Calculated properties

## Rb₂Sn₂SbBi [P3m1]
HSE06 results
V/N: 40.1 Å³/atom

## Sr₅Al₂Sb₆ [Pbam]
r2SCAN+rVV10 results
V/N: 32.6 Å³/atom

## Ti₅AlPb₂ [I4/mcm]
r2SCAN results
V/N: 18.7 Å³/atom

## 33R-SiC, (112̄0) biaxial strain, ε = -1%
PET-OMat-S (machine-learned potential) results
V/N: 10.3 Å³/atom
experiment: unstrained SiC (P3m1): volume 10.34 Å³/atom (diffraction)